B2 MgLa (space group Pm-3m) / AM05+SOC / density of states within about 0.2 eV of the Fermi level 0.996 states/eV per atom / mean Fermi velocity 3.658 10⁵ m/s
B1 niobium monocarbide / DFT-PBEsol / density of states within about 0.2 eV of the Fermi level 0.359 states/eV per atom / mean Fermi velocity 8.233 10⁵ m/s / Drude plasma energy (mean over directions) 7.565 eV / resistivity times mean free path, ρλ (mean over directions) 7.100 10⁻¹⁶ Ω m²
Zr2RuN (space group P6_3/mmc), in the unit cell of Zr2RuC / DFT-PBEsol / density of states within about 0.2 eV of the Fermi level 0.418 states/eV per atom
HfTiC (space group R3m) / DFT-PBEsol / density of states within about 0.2 eV of the Fermi level 0.573 states/eV per atom / mean Fermi velocity 3.261 10⁵ m/s / shear modulus (Hill average) 82.01 GPa / Young's modulus (Hill average) 206.5 GPa / elastic constant C11 312.8 GPa / elastic constant C12 74.78 GPa
ZrSnTe4 (space group P2/m), 2D sheet, 1 monolayer / rev-vdW-DF2 / density of states within about 0.2 eV of the Fermi level 0.374 states/eV per atom
MoP (space group P63/mmc), (10-10) surface, 11.0 Å film / DFT-PBEsol / density of states within about 0.2 eV of the Fermi level 0.478 states/eV per atom
beta-tin (space group I4_1/amd), +1.5% (001) biaxial strain / DFT-PBEsol / density of states within about 0.2 eV of the Fermi level 0.481 states/eV per atom / mean Fermi velocity 12.78 10⁵ m/s / Drude plasma energy (mean over directions) 9.147 eV / Drude plasma energy (in the basal plane) 9.417 eV / Drude plasma energy (along c) 8.583 eV / resistivity times mean free path, ρλ (mean over directions) 8.155 10⁻¹⁶ Ω m²
TaSSe, 2D sheet, bilayer, parallel stacking, Se over S / rev-vdW-DF2 / density of states within about 0.2 eV of the Fermi level 0.804 states/eV per atom / binding energy of the two layers 0.282 J/m²
Zr2AlN (space group P6_3/mmc) / DFT-r2SCAN / density of states within about 0.2 eV of the Fermi level 0.367 states/eV per atom
NbWSe4 (space group Cm), 2D sheet, thickness of 2 layers / DFT-PBE / density of states within about 0.2 eV of the Fermi level 0.540 states/eV per atom
AuZn2 (space group Fm-3m) / PBE+D3 / density of states within about 0.2 eV of the Fermi level 0.360 states/eV per atom / mean Fermi velocity 11.37 10⁵ m/s
rock-salt ZrN (space group Fm-3m), at 7.5 GPa / RPBE / density of states within about 0.2 eV of the Fermi level 0.328 states/eV per atom / mean Fermi velocity 10.39 10⁵ m/s
CaHg2 (space group P6/mmm) / MS2 / density of states within about 0.2 eV of the Fermi level 0.475 states/eV per atom / mean Fermi velocity 6.388 10⁵ m/s
AgCuAl (space group P3m1) / DFT (LDA) / density of states within about 0.2 eV of the Fermi level 0.303 states/eV per atom / mean Fermi velocity 9.114 10⁵ m/s / shear modulus (Hill average) 40.70 GPa / Young's modulus (Hill average) 110.6 GPa / elastic constant C11 184.7 GPa / elastic constant C12 108.2 GPa
ordered Zr0.5Hf0.5WSi2 (space group Pmm2), external pressure of 4 GPa / DFT-r2SCAN / density of states within about 0.2 eV of the Fermi level 0.356 states/eV per atom
tetragonal NiZn / DFT-PBE / density of states within about 0.2 eV of the Fermi level 0.310 states/eV per atom / mean Fermi velocity 7.281 10⁵ m/s / Drude plasma energy (mean over directions) 6.187 eV / Drude plasma energy (in the basal plane) 5.318 eV / Drude plasma energy (along c) 7.634 eV / resistivity times mean free path, ρλ (mean over directions) 10.04 10⁻¹⁶ Ω m²
GeBiSbSe4, 2D sheet, 180°-twisted bilayer, Se-on-Bi stacking / rev-vdW-DF2 / density of states within about 0.2 eV of the Fermi level 0.117 states/eV per atom
platinum silicide (space group F-43m), external pressure of 12 GPa / DFT-PBEsol / density of states within about 0.2 eV of the Fermi level 0.386 states/eV per atom / mean Fermi velocity 9.768 10⁵ m/s / enthalpy relative to the Pnma structure 688.8 meV/atom
dizirconium silicide (space group I4/mcm) / WC / density of states within about 0.2 eV of the Fermi level 0.505 states/eV per atom
lutetium (space group P6_3/mmc), external pressure of 8 GPa / DFT-PBE / density of states within about 0.2 eV of the Fermi level 1.547 states/eV per atom
SrGa2 (space group P6/mmm) / DFT-PBE / density of states within about 0.2 eV of the Fermi level 0.426 states/eV per atom / mean Fermi velocity 5.523 10⁵ m/s
antiperovskite CdCNi3 / DFT-r2SCAN / density of states within about 0.2 eV of the Fermi level 0.782 states/eV per atom
body-centered cubic vanadium, uniaxially strained by +1% along [001] / DFT-PBE / density of states within about 0.2 eV of the Fermi level 1.802 states/eV per atom / mean Fermi velocity 3.877 10⁵ m/s / Drude plasma energy (mean over directions) 8.023 eV / Drude plasma energy (in the basal plane) 8.050 eV / Drude plasma energy (along c) 7.969 eV / resistivity times mean free path, ρλ (mean over directions) 3.515 10⁻¹⁶ Ω m² [lab value: unstrained V (Im-3m): plasma energy = 4.9 eV (295 K, Drude fit), plasma energy = 4.92 eV (from infrared Drude fit, optical), plasma energy = 5.16 eV (Drude fit by eye to infrared optical constants)]
D022 TaGa3, +2.4% (001) biaxial strain / DFT-PBEsol / density of states within about 0.2 eV of the Fermi level 0.236 states/eV per atom / mean Fermi velocity 3.655 10⁵ m/s / Drude plasma energy (mean over directions) 2.775 eV / Drude plasma energy (in the basal plane) 2.892 eV / Drude plasma energy (along c) 2.527 eV / resistivity times mean free path, ρλ (mean over directions) 32.71 10⁻¹⁶ Ω m²
AgAl3 (space group I4/mmm) / DFT-PBEsol / density of states within about 0.2 eV of the Fermi level 0.329 states/eV per atom / mean Fermi velocity 13.30 10⁵ m/s / Drude plasma energy (mean over directions) 10.15 eV / Drude plasma energy (in the basal plane) 10.31 eV / Drude plasma energy (along c) 9.800 eV / resistivity times mean free path, ρλ (mean over directions) 6.713 10⁻¹⁶ Ω m²
hcp cadmium metal (space group P6_3/mmc), -0.75% (10-10) biaxial strain / DFT-r2SCAN (remark: doubtful) / density of states within about 0.2 eV of the Fermi level 0.211 states/eV per atom / energy relative to the unstrained cell 0.792 meV/atom
Heusler YAu2In (space group Fm-3m) / WC / density of states within about 0.2 eV of the Fermi level 0.413 states/eV per atom / mean Fermi velocity 8.379 10⁵ m/s
TiWC (space group P3m1) / DFT-PBE / density of states within about 0.2 eV of the Fermi level 0.323 states/eV per atom / mean Fermi velocity 2.213 10⁵ m/s
Hf3VN4 (space group Pm-3m) / DFT (LDA) (remark: not the ground state) / density of states within about 0.2 eV of the Fermi level 0.521 states/eV per atom / spin polarisation near the Fermi level 27.69 % / largest spin moment on one atom 1.085 μB
L12 MgAg3, -0.8% (001) biaxial strain / WC / density of states within about 0.2 eV of the Fermi level 0.271 states/eV per atom / mean Fermi velocity 12.86 10⁵ m/s / mean in-plane stress, positive in tension -0.554 GPa
full-Heusler HfPd2Ga, in the unit cell of HfPd2Al / DFT (LDA) / density of states within about 0.2 eV of the Fermi level 0.567 states/eV per atom / mean Fermi velocity 4.497 10⁵ m/s
LiNi2Si (space group Fm-3m) / DFT-r2SCAN / density of states within about 0.2 eV of the Fermi level 0.565 states/eV per atom / mean Fermi velocity 5.210 10⁵ m/s